Computed values

formula & symmetry & theory & photon energy of Mn(II) emission [eV] \\
\hline
ilmenite-type ZnGeO3 & R-3 & a hybrid's calculation of manganese's light (HSE06 ΔSCF on r2SCAN+U's structure, scaled to measurement) & 1.9 \\
MgSbS$_2$Cl & C2/m & a hybrid's calculation of manganese's light (HSE06 ΔSCF on r2SCAN+U's structure, scaled to measurement) & 1.915 \\